{"compound": "Al2Ga2NAs3", "space_group": "No. 8", "method": "PET-OMAD-S (machine-learned potential)", "lowest optical phonon frequency at Γ (imaginary shown as negative) [cm⁻¹]": 62.76}
{"compound": "C12H16BN6NaS3", "space_group": "No. 2", "method": "r²SCAN+rVV10", "convex hull distance ΔE_hull [meV atom⁻¹]": 186, "cohesive energy [eV atom⁻¹]": 4.65, "calculated density [g cm⁻³]": 1.51}
{"compound": "ZnHg3TeSe3", "space_group": "No. 8", "method": "LDA", "ΔHf [eV atom⁻¹]": -0.28}
{"compound": "SnO", "space_group": "No. 14", "method": "r²SCAN+U+rVV10", "net magnetic moment μ [μB/atom]": 0.00}
{"compound": "BaSrZnAs2", "space_group": "No. 36", "method": "r²SCAN and r²SCAN+rVV10", "remark": "signs depend on the cell's orientation", "ionic contribution to the Pockels coefficient r33 [pm/V]": 2.11, "ionic contribution to the Pockels coefficient r13 [pm/V]": -0.60, "ionic contribution to the Pockels coefficient r51 [pm/V]": -0.49, "ionic contribution to the Pockels coefficient r42 [pm/V]": -0.23, "ionic contribution to the Pockels coefficient r23 [pm/V]": -0.85}
{"compound": "ZnAl2SnN4", "space_group": "Pc", "method": "HSE06", "lattice thermal conductivity along the a axis at 300 K from the Boltzmann transport equation with HSE06 [W/(m K)]": 57.37, "bb component of the lattice thermal conductivity tensor at 300 K (BTE with HSE06 force constants) [W/(m K)]": 54.53, "phonon thermal conductivity along c at 300 K from Boltzmann transport calculations with the HSE06 hybrid functional [W/(m K)]": 57.13, "phonon mean-free-path at a normalised accumulated thermal conductivity of 0.5 at 300 K (Peierls–Boltzmann equation, HSE06) [nm]": 719.6, "orientation-averaged phonon thermal conductivity at 300 K excluding phonon-isotope scattering (BTE with the HSE06 hybrid functional) [W/(m K)]": 59.41, "relative weight of the four-phonon channel in the scattering of phonons that carry heat, from HSE06-based Boltzmann transport at 300 K [%]": 3.1}
{"compound": "Co3Pt7", "space_group": "No. 12", "method": "r2SCAN", "net magnetic moment μ [μB/atom]": 0.88}
{"compound": "delafossite AgAlO2", "space_group": "No. 166", "method": "vdW-DF3-opt2", "computed largest energy gap near the Fermi level [eV]": 1.508, "computed HOMO-LUMO gap [eV]": 1.508, "experiment": "band gap = 3.2 eV (3-layer polytype, powder, diffuse reflectance)"}
{"compound": "Mg(0001) on top of MgB2(0001)", "method": "r²SCAN+rVV10", "work of separation [J/m^2]": 3.72, "minimum distance across the interface d_min [Å]": 2.35, "CPD [eV]": -1.70}
{"compound": "arsenopyrite-type RuSbS", "method": "r²SCAN with spin–orbit coupling", "remark": "The undoped crystal's own electrons and holes change the coefficient by 10 μV/K or more up to 10¹⁹ per cm³ at 900 K, and the second set's often at heavier doping and lower temperature too. Those values hang on the gap, and on giving electrons and holes the same relaxation time. r2SCAN usually makes a gap too narrow. HSE06 gives these bands a gap of 1.49 eV", "intrinsic carrier concentration ni at T = 600 K [per cm³]": 1.4e+16, "intrinsic carrier concentration ni at T = 900 K [per cm³]": 1e+18}
{"compound": "Ta2WO8", "space_group": "No. 8", "system": "on the lattice of V2WO8", "method": "PBEsol", "lowest optical phonon frequency at Γ (imaginary shown as negative) [cm⁻¹]": -114.7, "mean electronic dielectric constant ε∞": 4.937, "orientationally averaged refractive index in the long-wavelength limit": 2.222}
{"compound": "K2LiLuCl6", "space_group": "No. 225", "method": "HSE06", "computed minimum direct energy gap [eV]": 6.53, "computed band gap with SOC [eV]": 6.44}
{"compound": "C7H6ClNO", "space_group": "P21/c", "method": "r2SCAN", "Eg (r2SCAN, no SOC) [eV]": 3.19}
{"compound": "SnMo2S4Te2", "space_group": "Cm", "method": "LDA", "remark": "doubtful: it includes the strain energy of another functional's geometry", "ΔHf [eV atom⁻¹]": -0.53}
{"compound": "SrCaLaSbO6", "space_group": "No. 7", "system": "at 300 K", "method": "r2SCAN", "phonon frequency below which 50% of the heat is carried for a grain size of 100 nm [cm⁻¹]": 62, "phonon frequency below which 90% of the heat is carried for a grain size of 100 nm [cm⁻¹]": 162}
{"compound": "Ti5Fe4Pd", "space_group": "No. 123", "method": "r2SCAN", "average Ti Bader charge [e]": 1.24, "average Fe Bader charge [e]": -1.24, "average Pd Bader charge [e]": -1.26}
{"compound": "Ti5VC4", "space_group": "No. 12", "method": "r2SCAN", "Fermi-level density of states [per eV per atom]": 0.67}
{"compound": "YNbNi2Sn2", "space_group": "No. 160", "method": "r²SCAN's bands fitted to HSE06's (with spin-orbit coupling)", "Eg of the adopted band structure in HSE06 with spin-orbit interaction [eV]": 0.58}
{"compound": "RbLiMnTe2", "space_group": "No. 119", "method": "r²SCAN+rVV10", "net magnetic moment μ [μB/atom]": 0.00}
{"compound": "AcMnAsO6", "space_group": "No. 149", "method": "r²SCAN+U shifted to the HSE06 gap", "n∞": 2.05, "clamped-ion dielectric permittivity ε(∞)": 4.19, "refractive index at a wavelength of 589 nm": 2.11, "long-wavelength Δn": 0.077, "birefringence (λ = 589 nm)": 0.094, "Abbe number Vd": 24}
{"compound": "Rb2CuVS4", "space_group": "No. 70", "method": "r²SCAN+rVV10 shifted to the HSE06 gap", "n∞": 2.26, "clamped-ion dielectric permittivity ε(∞)": 5.10, "refractive index at a wavelength of 589 nm": 2.50, "long-wavelength Δn": 0.278, "birefringence (λ = 589 nm)": 0.392, "lowest photon energy with direct absorption coefficient α_dir ≥ 1 μm⁻¹ [eV]": 2.60}
{"compound": "monoclinic ZrO2", "space_group": "P21/c", "system": "C on O's site next to Hf on Zr's site", "method": "HSE06", "metastable (+4/+5) thermodynamic transition level above the valence band edge [eV]": 1.94, "metastable (+4/+5) thermodynamic transition level below the conduction band edge [eV]": 3.27, "metastable (+2/+3) thermodynamic transition level above the valence band edge [eV]": 3.01, "metastable (+2/+3) thermodynamic transition level below the conduction band edge [eV]": 2.20, "metastable (+1/+2) thermodynamic transition level above the valence band edge [eV]": 2.88, "metastable (+1/+2) thermodynamic transition level below the conduction band edge [eV]": 2.33}
{"compound": "Li4InRh3O8", "space_group": "R-3m", "method": "r2SCAN", "ΔHf [eV atom⁻¹]": -1.54}
{"compound": "Sc8CAs3Te4", "space_group": "R-3m", "method": "r2SCAN", "Fermi-level density of states g(EF) in the presence of SOC [per eV per atom]": 0.45}
{"compound": "Ga5AlAs5Sb", "space_group": "No. 6", "system": "neutral Al_Ga (site 1 of 5), 24-atom cell", "method": "DSH", "computed largest energy gap near the Fermi level [eV]": 1.277, "computed HOMO-LUMO gap [eV]": 1.277}
{"compound": "Si5O(PO4)6", "space_group": "R-3", "system": "interstitial H", "method": "HSE06", "(-1/+1) thermodynamic transition level above the valence band edge [eV]": 4.38, "(-1/+1) thermodynamic transition level below the conduction band edge [eV]": 3.46}
{"compound": "AgZn5Ga4", "space_group": "No. 166", "method": "HSE06", "near-Fermi-level density of states (DOS, window half-width ≈ 0.2 eV) [states/eV per atom]": 0.233}
{"compound": "CaAg5Sn2", "space_group": "No. 71", "method": "r2SCAN", "spectral reflectance R(λ) at 450 nm [%]": 46, "spectral reflectance R(λ) at 550 nm [%]": 62, "spectral reflectance R(λ) at 633 nm [%]": 65, "spectral reflectance R(λ) at 650 nm [%]": 65}
{"compound": "NaHoGeO4", "space_group": "Pnma", "method": "r2SCAN", "rms atomic displacement of sodium per Cartesian direction at 0 K [Å]": 0.064, "rms atomic displacement of holmium per Cartesian direction at 0 K [Å]": 0.031, "rms atomic displacement of germanium per Cartesian direction at 0 K [Å]": 0.036, "rms atomic displacement of oxygen per Cartesian direction at 0 K [Å]": 0.057}
{"compound": "LiB5O7(OH)2", "space_group": "No. 14", "method": "r2SCAN", "convex hull distance ΔE_hull [meV atom⁻¹]": 0.0, "cohesive energy [eV atom⁻¹]": 6.02, "calculated density [g cm⁻³]": 2.03}
{"compound": "CuAl2-type Fe2B", "system": "at 4 GPa", "method": "HSE06", "lowest optical phonon frequency at Γ (imaginary shown as negative) [cm⁻¹]": -187.8}
{"compound": "Mn2SiO4", "space_group": "Pnma", "system": "neutral Si vacancy, Si-rich", "method": "r²SCAN+U", "Δμ_tot [μB]": 4}